With r²SCAN+rVV10 with independent particles and HSE06's gap, where absorption reaches 1 per μm, we obtain for orthorhombic ZnErCsSe3 (Cmcm) (on the r2SCAN+rVV10 structure) (remark: by direct transitions alone, 0.15 eV above the indirect gap; 4f levels left out) a calculated optical bandgap of 3.20 eV. Measurements on it find an optical gap of 2.56 eV (for the face normal to the 10.9 Å axis, at an unstated temperature, by optical absorption, on a single crystal).